Computed values

Formula; Symmetry; System; Functional; Work function [eV]; measured
Be13 Tm1; Fm-3c; (100)-oriented surface, terminated by half a plane of Tm, with 2 Be beneath; r2SCAN; 3.61; -
In2 Ta1 Ti3; P4/mmm; (110)-oriented surface, 4.6 Å film; r2SCAN+SOC; 4.24; -
Be1 Co2 Fe3; P4/mmm; (103)-oriented surface; r2SCAN; 4.88; -
D03 Fe₃Co; -; (111)-oriented surface, Fe-terminated, with Co beneath; r2SCAN; 4.09; -
PdPtZn; Pm; (100) surface, ending in half a plane of Pd over Zn and Pt; r2SCAN; 4.72; -
Re2 Ta2 V1; I4/mmm; (001)-oriented surface; r2SCAN; 4.29; -
Fe6 Sc1 Sn6; P6/mmm; (0001)-oriented surface, terminated by half a plane of Sn, with Sn beneath; r2SCAN; 4.74; -
Pt2 Te1; Cmcm; (010)-oriented surface; r2SCAN+D4; 3.86; -
C2 Re2 W1; P6₃/mmc; (10-11)-oriented surface; r2SCAN; 5.04; -
holmium nickel borocarbide; I4/mmm; (101)-oriented surface, Ho-terminated, with Ni beneath; r2SCAN; 2.64; -
Cd1 Ni4 Yb1; F-43m; (111)-oriented surface, terminated by 3 Ni, with Yb beneath; r2SCAN; 4.74; -
YPdGa; Pnma; (001) surface, 3.8 Å film; r2SCAN+SOC; 2.80; -
O1 Se2 V1 Y1; C2/m; (20-1)-oriented surface, terminated by half a plane of V, with Se beneath; r2SCAN; 5.06; -
BaSn3; P63/mmc; (30-31) surface; r2SCAN; 3.07; -
In3 Te4; R-3m; (0001)-oriented surface, Te-terminated, with In beneath; r2SCAN+rVV10; 5.06; -
Cu1 Ni1 Y1; Pmma; (110)-oriented surface, 9.4 Å film; optPBE-vdW; 3.46; -
Sr2Au5Zn5; Pmmm; (012) surface; r2SCAN; 3.28; -
delafossite palladium cobaltate; R-3m; (10-11)-oriented surface, terminated by half a plane of Pd, with O beneath; r2SCAN+U; 5.55; CoPdO2 (R-3m): work function = 7.8 eV (single crystal, (0001) face, scanning tunnelling microscopy)
In4 Mg1 Ni1; I4/mcm; (001)-oriented surface, no spin; r2SCAN; 3.69; -
Mg3Y4Bi; R-3m; (11-20) surface, 10.6 Å film; r2SCAN; 3.65; -
C1 N2 Sc6; C2/m; (100)-oriented surface, 6.9 Å film; PBEsol; 2.80; -
Al1 Ni1 Pd4; Cmmm; (001)-oriented surface, NiPd₂-terminated, with Pd₂Al beneath; r2SCAN; 4.78; -
Y2MgGa2; P4/mbm; (100) surface; r2SCAN; 3.68; -
H3 Pd2; R-3c; (21-31)-oriented surface; r2SCAN; 5.30; -